| Crystal | Symmetry | System | Method | Remark | Result | measured |
|---|---|---|---|---|---|---|
| Ba2O10PbSSi2 | Pnma | - | r2SCAN | - | nearest neighbours (S–O) 1.47 Å; nearest neighbours (Si–O) 1.61 Å; nearest neighbours (Pb–O) 2.33 Å; nearest neighbours (Ba–O) 2.80 Å | - |
| Zn2P2S6 | C2/m | - | r2SCAN+rVV10 and r2SCAN | - | electron Frohlich coupling 1.14; electron polaron binding 31 meV; electron polaron mass 0.40 m_e; hole Frohlich coupling 1.71; hole polaron binding 47 meV; hole polaron mass 1.0 m_e | - |
| Au2NiSc3 | P4/mmm | point defect Cu_Ni, 1 of 4 replaced | HSE06 | - | density of states within about 0.4 eV of the Fermi level 0.525 states/eV per atom | - |
| Mg6Ga12Sn | R-3 | - | r2SCAN | - | mean Bader basin volume (Mg) 7.5 Å³; mean Bader basin volume (Ga) 25.2 Å³; mean Bader basin volume (Sn) 28.3 Å³ | - |
| O3W | R-3c | - | PBEsol | - | volume 13.8 Å³ per atom | O3W (P21/c): volume 13.24 Å³/atom (diffraction) |
| AsCsO4Pb | P21/m | point defect Tl_Pb | r2SCAN with HSE06 band edges | - | zero phonon line (electron capture at charge 0) 3.24 eV; relaxation energy (electron capture at charge 0) 1.44 eV; mean phonon energy (electron capture at charge 0) 43 meV; classical barrier to nonradiative capture (electron capture at charge 0) 0.56 eV; emission peak if radiative (electron capture at charge 0) 1.80 eV; emission width at 300 K (electron capture at charge 0) 0.71 eV | - |
| AcGeIZn | R-3m | - | HSE06 | - | calculated band gap 0.87 eV | - |
| Al25P27Te2 | Imm2 | dopant pair: middle | r2SCAN | - | shortest distance between the two Te atoms 5.256 Å | - |
| K3NbPb2S6 | C2/m | - | r2SCAN+rVV10 shifted to the HSE06 gap | - | refractive index at long wavelengths 3.13; electronic permittivity 9.77; birefringence at long wavelengths 0.982; birefringence at 589 nm 1.136; onset of direct absorption at 1 per μm 1.36 eV | - |
| sphalerite TeZn | - | sheared by +1.5% between the [001] and [110] axes | PBEsol+U | doubtful | mean electronic relative permittivity 8.852; long-wavelength refractive index (mean over directions) 2.975 | unstrained TeZn (F-43m): electronic permittivity 7.3 (optical dielectric constant), refractive index 2.719 (at 2000 nm, 293 K, recommended fit to published measurements) |
| CdCs2Se8Sn3 | P212121 | - | r2SCAN | - | calculated band gap 1.68 eV | band gap 2.16 eV (orthorhombic) |
| K6Mo4O21U2 | P-1 | - | r2SCAN | - | electron density of states mass 30 m_e; effective density of conduction states at 300 K 4.1e+21 per cm³; distance to the next conduction band 0.00 eV; hole mass 15 m_e; hole density of states mass 12 m_e; effective density of valence states at 300 K 1.1e+21 per cm³ | - |
| AlBiLiO6Sc | R3 | +3% [1-100] uniaxial strain, lateral dimensions fixed | PBEsol | doubtful | static permittivity 16.9 | - |
| lisiguangite (BiCuPtS3) | - | - | r2SCAN+SOC | - | valence spin splitting 0.00 meV; valence spin splitting coefficient α 0.13 eV Å; conduction spin splitting 280 meV; conduction spin splitting coefficient α 1.7 eV Å | - |
| ordered CdS0.2Se0.8 | I4/mmm | - | HSEsol | - | calculated band gap 0.30 eV | - |
| SnTaSbO6 | C2 | - | MACE-MPA-0 (machine-learned potential) | - | shear modulus (Hill average) 61.67 GPa; Young's modulus (Hill average) 152.6 GPa; highest zone-centre vibration of the computed cell 819.4 cm⁻¹; energy of mixing from SnSb2O6 and SnTa2O6 in the C2/c structure -6.335 meV/atom; Poisson's ratio (Hill average) 0.237; longitudinal speed of sound in a polycrystal 5.039 km/s | - |